DFT results

PET-OMAD-S (machine-learned potential) predicts that LiCoSe<sub>2</sub> (No. 166) has a V/N of 16 Å³ per atom.

DFT (PBEsol) predicts that GeC (R-3m) (+2.4% biaxial strain in the (0001) plane) has a V/N of 13 Å³ per atom.

r²SCAN+rVV10 gives SrAlSiN<sub>3</sub> (No. 9) a V/N of 12 Å³ per atom.

r2SCAN meta-GGA predicts that SrSnTe<sub>2</sub> (No. 123) has a V/N of 35 Å³ per atom.

r2SCAN meta-GGA predicts that CaNiGe<sub>2</sub> (No. 63) has a V/N of 18 Å³ per atom.

DFT (PBEsol) predicts that rock-salt PbTe has a V/N of 33 Å³ per atom. Experimentally, it has a volume of 33.61 Å³/atom (298 K, diffraction).

DFT (PBE) gives Cs<sub>2</sub>LiPt<sub>3</sub>Ga<sub>4</sub> (No. 139) a V/N of 30 Å³ per atom.

r²SCAN+rVV10 gives BaAuP (No. 194) a V/N of 25 Å³ per atom.